GaN: GaN with 2 N added, in charge state +1, structure b17563 / r²SCAN / energy change from the start: 0.00 eV
AuCu2I3 [P3m1], under uniaxial strain of +1.2% in the [11-20] direction / GGA-PBEsol / average Poisson strain: -0.421 %
Na1.5Li1.5AlF6 garnet / r²SCAN (remark: without LO-TO splitting) / highest-frequency Γ mode without LO–TO splitting: 676 cm-1
LiCaH3 [Pm-3m] / DD-RSH-CAM / calculated band gap Eg: 2.90 eV
LiBC (lithium borocarbide) [P6_3/mmc], pressurized to 3 GPa / HSE06@PBE / calculated band gap Eg: 1.63 eV
CoB2O4 (cobalt metaborate) [I-4] / r²SCAN / density: 4.11 g/cc / formation energy with respect to competing phases: 54 meV atom⁻¹ / energy of cohesion: 6.21 eV/atom
antifluorite dicalcium silicide / HSE / ΔEf: -0.48 eV/atom; vs experimental value: Ca2Si (Pnma): formation enthalpy = -168 kJ/mol (powder, 298 K, Knudsen effusion mass spectrometry and microbalance)
HfNiGe [F-43m], -3.6% biaxial strain in the (001) plane / LDA (VWN) / hole effective mass mh* harmonically averaged over directions: 0.516 mₑ